Within r²SCAN, Al₃Au₈Cu₂ (#65) is found to have an electronic density of states at the Fermi level N(E_F) of 0.30 per eV per atom.
Within r²SCAN, AgPd₁₂Y₃ (#123) (remark: metallic, and in good metals electrons carry most of the heat) is found to have a B/G of 2.90, a longitudinal elastic wave velocity (v_l) of 4.49 km s⁻¹, a shear-wave speed c_s of 2.18 km s⁻¹, an average sound velocity of 2.45 km s⁻¹, a Debye temperature θ_D of 285 K and a minimal lattice thermal conductivity (k_min) of 0.75 W/(m·K).
Free carriers (electrons) in Bi₂Pb₂Se₅ (#164) was studied in r2SCAN+SOC (remark: The undoped crystal's own electrons and holes change the coefficient by 10 μV/K or more up to 10¹⁹ per cm³ at 600 K and up to 10¹⁹ at 900 K, and the second set's often at heavier doping and lower temperature too. Those values, of which some even have their sign reversed, hang on the gap, and on giving electrons and holes the same relaxation time. r2SCAN usually makes a gap too narrow. HSE06 gives these bands a gap of 0.30 eV), where its absolute Seebeck coefficient S(T = 900 K) at doping level N = 1e+20 cm⁻³ equals -126 μV/K.
ZnPt₆Ni (#123) was studied in r²SCAN, where its largest spin magnetic moment in an atom-centered sphere equals 1.06 μ_B.
actinium tribromide (#176) (evaluated at temperature T = 600 K) was studied in r2SCAN+rVV10, where its median MFP of heat-carrying phonons equals 8.6 nm, its median group speed of heat-conducting phonon modes equals 1.5 km s⁻¹ and its median phonon lifetime (heat-carrying modes) equals 4.7 ps.
ilmenite-type nickel titanium oxide was studied in r2SCAN+rVV10 (remark: in its own antiferromagnetic order), where its net magnetization equals 0.00 μB/atom. Measurements on it find a saturation moment per atom of 0.446 μB (in a saturating field, 1.5 K, pulsed-field magnetisation).
BaCd2O3 (Pmmn) was studied in r²SCAN, where its electron DOS effective mass equals 0.28 m_0, its N_c at 300 K equals 3.8e+18 cm^-3, its E_CB2 − E_CB1 equals 1.60 eV, its effective mass of a hole (m*_h) equals 1.3 m_0, its density of states effective mass of holes equals 4.1 m_0 and its VB effective density of states at 300 K equals 2.1e+20 cm^-3.
Within r²SCAN, PrPbO₂Cl (#11) is found to have a ΔE(VB1–VB2) of 0.71 eV.
Ta7Fe (I4/mmm) was studied in HSE12, where its DOS within ~0.2 eV of E_F equals 0.589 states/eV per atom.
Within r²SCAN, Ir₃Mn (#123) ((110) biaxial strain, ε_∥ = +2.25%, ε_⊥ = 0) (remark: not the ground state) is found to have a net magnetization of 0.00 μB/atom.
AgTeS₂ (#31) was studied in r2SCAN+rVV10, where its bulk modulus K equals 33 GPa.
ScGaN2 (R-3m) was studied in MVS, where its theoretical E_g (direct) equals 3.454 eV.
InRu₅Zr₂Si₂ (#127) was studied in r²SCAN, where its unscreened Drude plasma energy equals 2.28 eV, its unscreened plasma energy (minimum over polarisation directions) equals 1.42 eV, its lowest plasmon frequency equals 20.25 eV, its absorptance averaged over the solar spectrum in the opaque limit equals 49 %, its fraction of daylight transmitted by a 10-nm-thick film equals 18 % and its width of the hyperbolic frequency range equals 0.00 eV.
CdTmKBr₆ (#163) was studied in r2SCAN+rVV10 shifted to the HSE06 gap, where its n_∞ equals 1.81, its ε_∞ equals 3.27, its real refractive index (589 nm) equals 1.85, its long-wavelength refractive-index anisotropy equals 0.021, its birefringence at a wavelength of 589 nm equals 0.026 and its constringence equals 28.
Within r²SCAN, La2Ge (P-62m) is found to have an electronic density of states at the Fermi level N(E_F) of 0.70 per eV per atom.
Within r²SCAN, ScGe2SbSe2S3 (Cm) is found to have an atomic volume of 24.5 A^3/atom.
TaNbCo3Al3 (P4mm) (-1% biaxial strain in the (001) plane) was studied in r²SCAN, where its strain energy equals 1.836 meV atom⁻¹ and its ⟨σ_∥⟩ (tension positive) equals -2.077 GPa.
Within r2SCAN+SOC, holes in Ag2SnSe2S (Cmc21) (remark: The undoped crystal's own electrons and holes change the coefficient by 10 μV/K or more up to 10¹⁸ per cm³ at 300 K, up to 10¹⁹ at 600 K and up to 10²⁰ at 900 K, and the second set's often at heavier doping and lower temperature too. Those values, of which some even have their sign reversed, hang on the gap, and on giving electrons and holes the same relaxation time. r2SCAN usually makes a gap too narrow. HSE06 gives these bands a gap of 0.80 eV) is found to have a (S²σ/τ)_max at T = 300 K of 9.5 ×10¹⁰ W/(m K² s), a (S²σ/τ)_max at T = 600 K of 26 ×10¹⁰ W/(m K² s) and a (S²σ/τ)_max at T = 900 K of 39 ×10¹⁰ W/(m K² s).
A fluorine atom occupying an oxygen lattice site in PtP₂O₆ (#53) (8i site at (0.11, 0.26, 0.83)) was studied in r2SCAN with HSE06 band edges, where its (-1/+1) level relative to the valence band maximum equals 1.45 eV and its (-1/+1) level's depth below the conduction band minimum equals 2.94 eV.
BiCaSr₂N (#123) was studied in r2SCAN+rVV10, where its hole effective mass in the ab plane equals 0.30 m_0 and its effective mass of holes in the c direction equals 0.45 m_0.
bcc W(110) on orthorhombic Ag₂GeO₃(011) was studied in r2SCAN+rVV10 (remark: this method failed a lab check: work of separation), where its interfacial work of separation equals 3.55 J/m².
Within r²SCAN, the (113) surface of Ta2NiOs3Rh2 (P-4m2) (no spin) is found to have a workfunction of 4.67 eV.
Sr₃PoSe₂ (#164) was studied in r2SCAN+rVV10, where its nearest-neighbour Sr–Se distance equals 3.15 Å and its nearest-neighbour Sr–Po distance equals 3.34 Å.
Cmcm TiSi2(010) on I4mm BaSrTi2O6(110) [perovskite (100)] was studied in r2SCAN+rVV10, where its shortest interfacial contact distance equals 1.99 Å and its interfacial dipole energy equals -0.59 eV.
Within r2SCAN+SOC, Sn₃S₄ (#166) (remark: The undoped crystal's own electrons and holes change the coefficient by 10 μV/K or more up to 10²¹ per cm³ at 300 K, up to 10²¹ at 600 K and up to 10²¹ at 900 K, and the second set's often at heavier doping and lower temperature too. Those values hang on the overlap, and on giving electrons and holes the same relaxation time. r2SCAN can close a real gap. HSE06 gives these bands no gap) is found to have a Seebeck coefficient S of the undoped material at 300 K of 13 μV/K, a Seebeck coefficient S of the undoped material at 600 K of 10 μV/K and a Seebeck coefficient S of the undoped material at 900 K of 12 μV/K.
Within r²SCAN, NbKS₃ (#148) is found to have a total (electronic + ionic) dielectric constant of 12.7.
Within HSE06, Tl₄LiF₅ (#87) is found to have a theoretical direct gap E_g^dir of 3.26 eV, a theoretical band gap in the presence of spin-orbit coupling of 3.14 eV and a theoretical minimum direct band gap with spin-orbit coupling of 3.14 eV.
Within r2SCAN+U, SnCrO₄ (#119) is found to have a Cr local moment of 1.90 μ_B.
Within r2SCAN+rVV10, D03 LaMg₃(100) on rock-salt PaAs(100) is found to have an interfacial work of separation of 1.40 J/m², a shortest interfacial contact distance of 2.72 Å and a Φ(LaMg₃) − Φ(PaAs) of -0.09 eV.
La2MgCu2 (P4/mbm) was studied in r²SCAN, where its energy below which phonons contribute half of the electrical resistivity at 77 K equals 8.3 meV.
Within PBEsol, the (110) In₅Y₄Ba surface (#123) (slab thickness = 8.0 Å) is found to have an E_surf of 0.89 J/m².
Within r2SCAN+rVV10 with HSE06 band edges, Fm-3m CoO(100) on R-3m CuCrO2(1-102) is found to have a band offset VBM(CoO) − VBM(CuCrO₂) of -0.0891 eV and a band offset CBM(CoO) − CBM(CuCrO₂) of 0.264 eV.